DFT results

- Ra$_2$In$_2$O$_5$ [Ima2], F$_\text{O}$ defect, 8c site (0.01, 0.75, 0.25), most favorable growth conditions for this defect: r2SCAN with HSE06 band edges formation energy with Fermi level at valence band top (charge +1) -1.36 eV, formation energy with Fermi level at valence band top (charge 0) 0.51 eV
- Ge3Sn5 [Fmm2]: GGA-PBEsol calculated band gap 0.00 eV
- CoRu$_4$Ir$_4$ [I4/mmm]: r²SCAN quadrupole coupling size (Ru) 24.0 MHz, highest NQR line (Ru) 7.16 MHz
- LaNi4Ga6 [P-6m2]: r²SCAN volume 15.0 Å³/atom
- PrPt$_2$ [Fd-3m]: r²SCAN reflectance (450 nm) 57 %, reflectance (550 nm) 62 %, reflectance (633 nm) 61 %, reflectance (650 nm) 61 %
- Pt$_7$In$_3$ [C2/m]: r²SCAN mean Bader basin volume (Pt) 17.9 Å³, mean Bader basin volume (In) 13.3 Å³
- LaPdGe2 [Cmcm]: r²SCAN phonon-limited resistivity at 300 K 30.0 μΩ cm
- LiAsTeO$_6$ [P312]: r²SCAN formation energy -1.37 eV/atom
- Tb$_5$Ga$_2$Bi$_2$ [Cmce]: GGA-PBEsol shear modulus 24 GPa, Young's modulus 63 GPa
- epsilon-tantalum nitride [P-62m], T/K = 300: r²SCAN median free path (heat carriers) 350 nm, median speed (heat carriers) 2.0 km/s, median lifetime (heat carriers) 140 ps
- Zr$_3$Co$_2$ [C2/m]: r2SCAN with spin–orbit coupling spin magnetisation 0.06 T
- CoNpF6 [C2/m]: r2SCAN+U net magnetic moment 0.00 μB/atom
- HfZr$_2$TaN$_4$ [P2/m]: r²SCAN mean Bader charge (Hf) 2.11 e, mean Bader charge (Zr) 1.89 e, mean Bader charge (Ta) 1.99 e, mean Bader charge (N) -1.97 e
- Ba$_2$MgIn [Imm2]: r²SCAN mean Bader charge (Ba) 0.95 e, mean Bader charge (Mg) -0.03 e, mean Bader charge (In) -1.88 e
- Fe$_2$Pt$_5$Zn [I4/mmm]: GGA-PBEsol volume 14.0 Å³/atom
- orthorhombic yttrium tungstate [Pbcn], Zr$_\text{Y}$ defect: HSE transition level above valence band (+1/0) 5.22 eV, transition level below conduction band (+1/0) 0.93 eV, transition level above valence band (0/-1) 5.95 eV, transition level below conduction band (0/-1) 0.21 eV
- ScRuCuAl [Pmmm]: r²SCAN interband ε2 (0.5 eV) 19, interband ε2 (0.75 eV) 22, interband ε2 (1 eV) 23, interband ε2 (1.25 eV) 21, interband ε2 (1.5 eV) 16, interband ε2 (2 eV) 16
- BaBeCl$_4$ [P2$_1$/m]: r2SCAN with spin–orbit coupling valence spin splitting 0.00 meV, valence spin splitting coefficient α 0.00 eV Å, conduction spin splitting 0.00 meV, conduction spin splitting coefficient α 0.00 eV Å
- Ca$_2$PdP$_2$ [C2/m]: r²SCAN volume 20.4 Å³/atom
- Hf$_2$BSb (0001) [P6$_3$/mmc]: r²SCAN work function 4.88 eV
- Sr$_2$TaN$_3$ [Cmc2$_1$], W$_\text{Ta}$ defect: r2SCAN with HSE06 band edges (remark: further charges may be stable) transition level above valence band (+1/0) 2.65 eV
- hexagonal phosphorus pentoxide: revTPSS volume 19.5 Å³/atom; vs experiment: volume = 14.59 Å³/atom (diffraction)
- Cs$_2$In$_3$ [I4/mmm]: r2SCAN with spin–orbit coupling (remark: The undoped crystal's own electrons and holes change the coefficient by 10 μV/K or more up to 10²⁰ per cm³ at 300 K, up to 10²⁰ at 600 K and up to 10²⁰ at 900 K, and the second set's often at heavier doping and lower temperature too. Those values, of which some even have their sign reversed, hang on the overlap, and on giving electrons and holes the same relaxation time. r2SCAN can close a real gap. HSE06 gives these bands a gap of 0.16 eV) undoped Seebeck coefficient (a, 300 K) -89 μV/K, undoped Seebeck coefficient (a, 600 K) -76 μV/K, undoped Seebeck coefficient (a, 900 K) -68 μV/K, undoped Seebeck coefficient (c, 300 K) 100 μV/K, undoped Seebeck coefficient (c, 600 K) -89 μV/K, undoped Seebeck coefficient (c, 900 K) -160 μV/K
- RbFe(SeO$_4$)$_2$ [P321]: r2SCAN+U shifted to the HSE06 gap refractive index at long wavelengths 1.75, electronic permittivity 3.05, refractive index at 589 nm 1.79, birefringence at long wavelengths 0.026, birefringence at 589 nm 0.033, Abbe number 22
- Mn$_3$Al$_5$ [I-42d]: r²SCAN formation energy -0.26 eV/atom
- HfNb$_2$Al [P2$_1$/m]: r²SCAN plasma frequency 4.33 eV, rms Fermi velocity 4.11 ×10⁵ m/s, resistivity times mean free path 11.8 ×10⁻¹⁶ Ω m², lowest plasma frequency 2.62 eV, highest plasma frequency 5.75 eV, resistivity times mean free path along best axis 6.88 ×10⁻¹⁶ Ω m²
- SrUCl6 [R-3]: r2SCAN+U field gradient Vzz (Sr) -0.36 ×10²¹ V/m², field gradient's asymmetry (Sr) 0.00, quadrupole coupling size (Sr) 2.67 MHz, highest NQR line (Sr) 0.445 MHz, field gradient Vzz (Cl) 5.32 ×10²¹ V/m², field gradient's asymmetry (Cl) 0.28
- Sc$_4$RhCo$_2$Hg [R-3m], +2.4% (0001) biaxial strain, out-of-plane dimension fixed: PBEsol+DMFT largest lasting moment of a d shell in the paramagnet 0.479 μB, largest instantaneous moment of a d shell 1.499 μB, mass enhancement of the quasiparticles 1.551
- In3AsS3 [Cm], at 300 K: r2SCAN+rVV10 median speed (heat carriers along the best direction) 1.5 km/s, median lifetime (heat carriers along the best direction) 13 ps
- Ag2TaSe4 [P-42m]: r2SCAN+rVV10 resistivity times mean free path along worst axis 31.6 ×10⁻¹⁶ Ω m²
- HfNb$_2$Mo$_3$ [P4/mmm]: r²SCAN width of hyperbolic range 0.00 eV, mean interband ε2 from 800 to 2500 nm 42
- cubic HfO$_2$ (111) with a CaZn$_2$As$_2$ (0001) overlayer: r2SCAN+rVV10 with HSE06 band edges valence offset (film less substrate) 4.15 eV, conduction offset (film less substrate) -0.0679 eV